Simulation summary

crystal; space group; method; result; observed
Tl3InCl6; R-3; PBEsol, harmonic; "ratio of upper to lower edge frequency of the lowest phonon band gap (PBEsol, 1 if no gap) 1.12; ZPE (PBEsol) 19.4 meV atom⁻¹; phonon entropy at 298 K calculated with the PBEsol functional 498 J/(mol K)"; -
PtSrAs; P6₃/mmc; PBEsol with the coupling to phonons; Sommerfeld coefficient 8.91 mJ/(mol K²); Sommerfeld coefficient 7.32 mJ/(mol K²)